Q: What does DFT (r2SCAN) give for hexagonal Co7Rh (space group P-6m2)?
A: The interband ε2 (3 eV) is 16 and the interband ε2 (5 eV) is 5.3.

Task: estimate the DFT (r2SCAN) result for monoclinic ordered CuTe0.5S1.5 (space group Cc).
Answer: elastic constant (C44) 23.4 GPa, elastic constant (C55) 9.3 GPa, elastic constant (C66) 33.3 GPa, elastic constant (C15) 4.7 GPa, elastic constant (C25) -4.1 GPa and elastic constant (C35) -7.0 GPa

Task: estimate the B3LYP result for tetragonal lithium yttrium tetrafluoride (space group I41/a).
Answer: elastic constant C33 161 GPa, elastic constant C44 40.6 GPa and elastic constant C66 28.0 GPa
In experiments on it, the C33 is 156 GPa (single crystal), the C44 is 40.9 GPa (tetragonal, single crystal, 298 K) and the C66 is 17.7 GPa (ultrasonic).

Task: estimate the HSE06 with spin–orbit coupling result for free carriers (electrons) in orthorhombic potassium metaarsenite (space group Pbcm).
Answer: Seebeck coefficient at 300 K (doping 1e+18 per cm³) -704 μV/K, Seebeck coefficient at 300 K (doping 1e+19 per cm³) -506 μV/K, Seebeck coefficient at 300 K (doping 1e+20 per cm³) -311 μV/K and Seebeck coefficient at 300 K (doping 1e+21 per cm³) -135 μV/K

Q: What does r2SCAN+rVV10 give for amorphous Si81Zr19 oxynitride with 65% N (remark: a learned potential made the glass)?
A: The electronic dielectric constant is 3.98 and the static dielectric constant is 9.68.

Task: estimate the DFT (PBEsol) result for CaEu2Al6Ge6 (space group P-31m).
Answer: calculated band gap 0.0 eV

Task: estimate the r2SCAN+rVV10 result for hexagonal PdCuP (space group P-62m).
Answer: net magnetic moment 0.0 μB per atom

Task: estimate the vdW-DF-C09 result for Mo3Co2Ni (space group P-6m2) (on the lattice of Mo3Ru2Ni).
Answer: density of states within about 0.2 eV of the Fermi level 1.147 states/eV per atom, spin polarisation near the Fermi level -8.54 % and largest spin moment on one atom 0.595 μB